DFT results

We ran HSE06+D3(BJ) on N2SeS2O2 (C2/c, monoclinic) (at p = 0.5 GPa) and found that its lowest optical phonon at the zone centre (negative if imaginary) is 35.97 cm⁻¹.
We ran r²SCAN+U on ZnCoSnO4 (Imma) and found that its bulk modulus is 163 GPa.
We ran DFT-r2SCAN on SrMgTl2Cl6 (R-3) and found that its lowest optical phonon at the zone centre (negative if imaginary) is 30.68 cm⁻¹, its mean electronic relative permittivity is 3.184, its long-wavelength refractive index (mean over directions) is 1.784 and its birefringence (extraordinary less ordinary index) is -0.029.
We ran r²SCAN+U on α-PbO2-type MnF2 (at T = 300 K) and found that its frequency below which heat is carried in 100 nm grains (50%) is 77 cm-1 and its frequency below which heat is carried in 100 nm grains (90%) is 235 cm-1.
When TaPd2Al (P4/mmm) is calculated with DFT-PBEsol, the volume is 14.9 Å³ per atom.
When Sr5CaO6 (C2/m) is calculated with MACE-MPA-0 (machine-learned potential), the bulk modulus is 88 GPa.
When SrLaSe2 (R-3m, rhombohedral) is calculated with r²SCAN+rVV10, the colour CIELAB (L*) is 41, the colour CIELAB (a*) is 10, the colour CIELAB (b*) is 6 and the colour CIELAB (C*) is 11.
When the N_S defect in Ag2MgSiSe3S (Cm, monoclinic) is calculated with r²SCAN with HSE06 band edges (remark: further charges may be stable), the transition level above valence band (0/-1) is 0.18 eV and the transition level below conduction band (0/-1) is 1.72 eV.
We ran r²SCAN with HSE06 band edges on the Cl_O defect in monoclinic WO3 (P2_1/c, monoclinic) (Wyckoff 4e, x = 0.22, y = 0.04, z = 0.51) (remark: further charges may be stable) and found that its transition level above valence band (+1/0) is 2.90 eV and its transition level below conduction band (+1/0) is 0.00 eV.
When WGe2 (Pnma, orthorhombic) is calculated with r²SCAN with spin–orbit coupling (remark: The undoped crystal's own electrons and holes change the coefficient by 10 μV/K or more up to 10²¹ per cm³ at 300 K, up to 10²¹ at 600 K and up to 10²¹ at 900 K, and the second set's often at heavier doping and lower temperature too. Those values hang on the overlap, and on giving electrons and holes the same relaxation time. HSE06 gives these bands no gap), the undoped conductivity over relaxation time (300 K) is 40 ×10¹⁸ per Ω m s, the undoped conductivity over relaxation time (600 K) is 43 ×10¹⁸ per Ω m s and the undoped conductivity over relaxation time (900 K) is 46 ×10¹⁸ per Ω m s.
When tetragonal Ta2Ni (101) on a tetragonal Zr5Te4 (110) substrate is calculated with r²SCAN+rVV10, the work of separation is 2.17 J/m², the shortest distance across is 2.60 Å and the contact potential is 0.85 eV.
When Mn2Pd3Cu (Pmmm) is calculated with DFT-r2SCAN, the bulk modulus is 151 GPa.
When Cs4ErY3Se8 (R-3m, rhombohedral) is calculated with r²SCAN+rVV10 shifted to the HSE06 gap, the refractive index at long wavelengths is 2.27, the electronic permittivity is 5.18, the refractive index at 589 nm is 2.42, the birefringence at long wavelengths is 0.061, the birefringence at 589 nm is 0.087 and the onset of direct absorption at 1 per μm is 3.34 eV.
When h-MnInO3 (P6_3cm, hexagonal) (at T = 300 K) is calculated with r²SCAN+U, the frequency below which heat is carried (50%) is 59 cm-1 and the frequency below which heat is carried (90%) is 176 cm-1.
We ran r²SCAN+D4 on C54 TiSi2 (Fddd, orthorhombic) and found that its formation energy is -0.56 eV per atom. In the lab, it shows a formation enthalpy of -160 kJ/mol (mass spectrometry).
When a (110)-oriented Mg2YAg surface (F-43m, cubic) (t_film = 12.4 Å) is calculated with rev-vdW-DF2 (remark: doubtful: it includes the strain energy of another functional's geometry), the surface energy is 1.02 J/m².
When K2BaSb2 (R-3m, rhombohedral) is calculated with HSE06+D3, the magnetic moment is 0.00 μB per atom.
When BaGa4O7 (Pmn2_1, orthorhombic) is calculated with SevenNet-l3i5 (machine-learned potential), the volume is 15.1 Å³ per atom.
When Cd2Mg2S3Se (Pmm2) is calculated with DFT-r2SCAN, the electron effective mass is 0.21 electron masses.
When CaLa5In6 (Cmmm) is calculated with DFT-r2SCAN, the formation energy is -0.63 eV per atom.
When Ti4SiB (P4/mcc, tetragonal) is calculated with DFT-r2SCAN, the shear modulus is 107 GPa, the Young's modulus is 262 GPa, the Poisson ratio is 0.22, the density is 4.54 g/cm³, the hydrostatic bulk modulus is 158 GPa and the universal anisotropy index is 0.08.
We ran DFT-r2SCAN on cubic FeSe2 (at T = 600 K) and found that its frequency below which heat is carried in 100 nm grains (50%) is 126 cm-1 and its frequency below which heat is carried in 100 nm grains (90%) is 210 cm-1.
We ran r²SCAN-L on Nb4Mo3Ru (Pmmm, orthorhombic) ((001) biaxial strain, ε = +2%) and found that its density of states within about 0.2 eV of the Fermi level is 0.623 states/eV per atom.
We ran r²SCAN+rVV10 on Ba2ThMg2Bi4 (C2/m, monoclinic) and found that its volume is 35.0 Å³ per atom.